First-principles data

MgTiTeO6 (P-31c), for T = 600 K | r2SCAN meta-GGA | heat-carrier mean free path (median) 14 nm | median velocity of the phonons responsible for heat conduction 3.5 km s⁻¹ | τ_median of heat-conducting phonons 3.8 ps
Ca3CoRhO6 (P-1) | r²SCAN+U shifted to the HSE06 gap | refractive index extrapolated to infinite wavelength 2.32 | electronic dielectric constant 5.38 | n(589 nm) 2.26 | birefringence in the long-wavelength limit 0.297 | birefringence Δn at 589 nm 1.167 | absorption threshold for vertical transitions at α = 1 μm⁻¹ 1.64 eV
Ni5Cu (P-6m2) | vdW-DF2 | density of electronic states g(E) within roughly 0.2 eV on either side of the Fermi level 1.658 states/eV per atom | spin polarisation in the vicinity of the Fermi level -75.54 % | highest spin moment of any atom 0.575 Bohr magnetons
CrSnSe4 (C2/m) | r²SCAN+rVV10 | heat of formation -0.5 eV/atom
Mg2ScNbO6 (R3), hafnium on the niobium site (Hf_{Nb}), 1 out of 4 | r²SCAN+D3(BJ) | net spin magnetization integrated over the cell 1 Bohr magnetons | highest spin moment of any atom 0.175 Bohr magnetons
Ba3Pd3Cu, (001)-oriented slab, film thickness ~15 Å, plane indexed on the ordered lattice, Rh replacing the outermost Pd atoms | optB88-vdW | workfunction 1.6 eV
Ba2Au7In (P-4m2) | r2SCAN meta-GGA | imaginary part of the dielectric constant due to interband transitions at 0.5 eV 55 | imaginary part of the dielectric constant due to interband transitions at 0.75 eV 41 | imaginary part of the dielectric constant due to interband transitions at 1 eV 35 | imaginary part of the dielectric constant due to interband transitions at 1.25 eV 27 | imaginary part of the dielectric constant due to interband transitions at 1.5 eV 20 | imaginary part of the dielectric constant due to interband transitions at 2 eV 10
MgScHf2N4 (Imma) | r2SCAN meta-GGA | product of resistivity and electron mean free path along the least favourable axis 19.1 ×10⁻¹⁶ Ω m²
alpha-quartz silicon dioxide (P3_221), aluminum–hydrogen complex (Al_{Si}–H_{i}) | HSE06 hybrid DFT | association energy (energy cost of separating the pair) for p-type limit, E_F = E_v 0.46 eV | association energy (energy cost of separating the pair) for E_F = E_v + E_g/2 1.79 eV | association energy (energy cost of separating the pair) for neutral pair from neutral constituents 6.04 eV
Mn2RuAg (P4/nmm) | r2SCAN meta-GGA | bulk modulus B 120 GPa
Ca8PtIn2 (P-1), Sn substituting for In, 1 in 6 | GGA-PBEsol | substitution energy -0.8 eV
Ba2CuGaS4 (P2_1/m), for T = 300 K | r2SCAN meta-GGA | phonon thermal conductivity in the a direction inside one 100 nm grain 0.59 W/(m·K) | grain-interior phonon thermal conductivity parallel to b at 100 nm grain size 0.60 W/(m·K) | κ_L along c in a single 100 nm grain 0.89 W/(m·K)
Ge/In0.3125Ga0.6875As0.625P0.375, coherently strained to (110)-oriented GaAs | HSE06 with spin–orbit coupling | valence-band edge of Ge above that of In0.3125Ga0.6875As0.625P0.375 0.622 eV | computed E_g(Ge) 0.711 eV | computed E_g(In0.3125Ga0.6875As0.625P0.375) 1.34 eV
In2Ga2As3Sb (P3m1), at 1 GPa | GFN1-xTB (tight binding) | volume per atom 26 Å³ per atom
body-centered cubic gallium (Im-3m) | WC | volume per atom 18 Å³ per atom; vs lab value: Ga (Cmcm): volume = 18.68 Å³/atom (257 K, diffraction)
TaFeIrGa (F-43m) | r²SCAN with spin–orbit coupling | MCA constant -3.47 MJ/m³ | E_MCA -1.2 meV per magnetic atom